DFT results

Ti3NiS6 (space group R-3) | PBEsol+DMFT | electronic heat capacity coefficient γ 10.27 mJ/(mol K²) [measured: Ni0.3333TiS2 (alloy): Sommerfeld coefficient 10 mJ/(mol K²)]
Pt<sub>9</sub>Si (space group Cmcm) | PET-OMat, harmonic, at constant volume, on a structure that the potential relaxed and DFT didn't | harmonic heat capacity at 298 K by a learned potential 239 J/(mol K)
V<sub>2</sub>Se (space group P4/nmm), 2D slab, layer count 2 | PBEsol+DMFT | electronic heat capacity coefficient γ 7.995 mJ/(mol K²)
C<sub>2</sub>HK<sub>5</sub>N<sub>4</sub> (space group P4/ncc) | r2SCAN+rVV10 | isochoric heat capacity (50 K) 70 J/(mol K) | isochoric heat capacity (100 K) 145 J/(mol K) | isochoric heat capacity (200 K) 200 J/(mol K) | isochoric heat capacity (298 K) 227 J/(mol K) | isochoric heat capacity (600 K) 264 J/(mol K) | isochoric heat capacity (1000 K) 282 J/(mol K)
YCo<sub>2</sub>SiC (space group Cmcm) | r2SCAN meta-GGA | energy above hull 0.0 meV/atom | cohesive energy 5.73 eV/atom | states at Fermi level 0.33 per eV per atom | unenhanced Sommerfeld coefficient 3.95 mJ/(mol K²) | density 6.38 g/cm³
SrMn4O8 (space group C2/m) | r2SCAN+U | vibrational entropy (50 K) 14 J/(mol K) | vibrational entropy (100 K) 49 J/(mol K) | vibrational entropy (200 K) 135 J/(mol K) | vibrational entropy (298 K) 218 J/(mol K) | vibrational entropy (600 K) 410 J/(mol K) | vibrational entropy (1000 K) 567 J/(mol K)
amorphous Ge25Sb20Te55 | r2SCAN+rVV10 (remark: a learned potential made the glass) | vibrational entropy at 300 K 5.76 k_B per atom | zero-point energy 19.1 meV/atom
CrB-type HfAl | PET-OMAD-S (machine-learned potential) | lowest optical phonon at the zone centre (negative if imaginary) 103.8 cm⁻¹ | mean linear thermal expansion coefficient at 300 K 10.73 10⁻⁶/K | mean Grüneisen parameter at 300 K 1.763 | heat capacity at constant pressure at 300 K 46.46 J/(mol K) | entropy at 298.15 K 62.20 J/(mol K)
B20 NiSi (space group P213) | r2SCAN meta-GGA | energy above hull 108 meV/atom | cohesive energy 5.03 eV/atom | states at Fermi level 0.30 per eV per atom | unenhanced Sommerfeld coefficient 1.44 mJ/(mol K²) | density 6.48 g/cm³ [measured: NiSi (Pnma): Sommerfeld coefficient 1.73 mJ/(mol K²), density 5.927 g/cm³ (X-ray)]
MnPt<sub>6</sub>In (space group Fm-3m) | r2SCAN meta-GGA | energy above hull 22 meV/atom | cohesive energy 5.42 eV/atom | states at Fermi level 0.93 per eV per atom | unenhanced Sommerfeld coefficient 17.60 mJ/(mol K²) | density 17.8 g/cm³ | formation energy with spin-orbit coupling -0.424 eV/atom
wadeite-type Rb<sub>2</sub>HfSi<sub>3</sub>O<sub>9</sub> | r2SCAN, harmonic, at constant volume | harmonic heat capacity at 298 K by r2SCAN 258 J/(mol K)
ZrRu<sub>3</sub>B (space group Pm-3m) | PBEsol+DMFT | electronic heat capacity coefficient γ 6.010 mJ/(mol K²)
Mo6Co6C (space group Fd-3m) | r2SCAN meta-GGA | energy above hull 33 meV/atom | cohesive energy 5.36 eV/atom | states at Fermi level 0.70 per eV per atom | unenhanced Sommerfeld coefficient 21.4 mJ/(mol K²) | density 9.69 g/cm³
Mg3CoAl3Ge2 (space group P-62m) | r2SCAN meta-GGA | energy above hull 125 meV/atom | cohesive energy 3.37 eV/atom | states at Fermi level 0.22 per eV per atom | unenhanced Sommerfeld coefficient 4.59 mJ/(mol K²) | density 3.96 g/cm³
Tl<sub>4</sub>CrBr<sub>7</sub> (space group C2/m) | r2SCAN+U+rVV10 | energy above hull 58 meV/atom | states at Fermi level 0.16 per eV per atom | unenhanced Sommerfeld coefficient 4.6 mJ/(mol K²) | density 6.27 g/cm³ | formation energy with spin-orbit coupling -0.861 eV/atom
SbTe (space group P-3m1) | r2SCAN+rVV10 | vibrational entropy (50 K) 19.0 J/(mol K) | vibrational entropy (100 K) 44.6 J/(mol K) | vibrational entropy (200 K) 76.4 J/(mol K) | vibrational entropy (298 K) 95.8 J/(mol K) | vibrational entropy (600 K) 130.4 J/(mol K) | vibrational entropy (1000 K) 155.8 J/(mol K)
ScV<sub>2</sub> (space group P6/mmm) | PBEsol+DMFT | electronic heat capacity coefficient γ 9.000 mJ/(mol K²)
Y<sub>2</sub>ScMg (space group P4mm) | r2SCAN meta-GGA | energy above hull 53 meV/atom | cohesive energy 3.50 eV/atom | states at Fermi level 1.03 per eV per atom | unenhanced Sommerfeld coefficient 9.72 mJ/(mol K²) | density 3.59 g/cm³
ordered NiGa<sub>0.5</sub>Al<sub>0.5</sub> (space group P6<sub>3</sub>/mmc) | PBEsol+DMFT | electronic heat capacity coefficient γ 2.476 mJ/(mol K²)
Sr<sub>2</sub>MgZn<sub>3</sub>Sn<sub>4</sub> (space group P-4m2) | r2SCAN meta-GGA | energy above hull 7 meV/atom | cohesive energy 2.71 eV/atom | states at Fermi level 0.22 per eV per atom | unenhanced Sommerfeld coefficient 5.2 mJ/(mol K²) | density 5.75 g/cm³ | formation energy with spin-orbit coupling -0.434 eV/atom
Ba<sub>4</sub>GaAs<sub>4</sub> (space group P4<sub>2</sub>/nmc) | r2SCAN+rVV10 | energy above hull 62 meV/atom | cohesive energy 3.88 eV/atom | states at Fermi level 0.75 per eV per atom | unenhanced Sommerfeld coefficient 15.93 mJ/(mol K²) | density 5.08 g/cm³
Mn<sub>3</sub>NiIr<sub>12</sub> (space group P4/mmm) | r2SCAN meta-GGA | energy above hull 43 meV/atom | cohesive energy 6.39 eV/atom | states at Fermi level 0.90 per eV per atom | unenhanced Sommerfeld coefficient 34.1 mJ/(mol K²) | density 19 g/cm³ | formation energy with spin-orbit coupling -0.164 eV/atom
Ti2ZnAl3 (space group Cmmm) | r2SCAN meta-GGA | energy above hull 0.0 meV/atom | cohesive energy 4.04 eV/atom | states at Fermi level 0.46 per eV per atom | unenhanced Sommerfeld coefficient 6.54 mJ/(mol K²) | density 4.33 g/cm³
Pt<sub>4</sub>Cd<sub>3</sub>Al (space group P4/mmm) | r2SCAN meta-GGA | energy above hull 0.0 meV/atom | cohesive energy 4.30 eV/atom | states at Fermi level 0.26 per eV per atom | unenhanced Sommerfeld coefficient 4.96 mJ/(mol K²) | density 14.55 g/cm³ | formation energy with spin-orbit coupling -0.569 eV/atom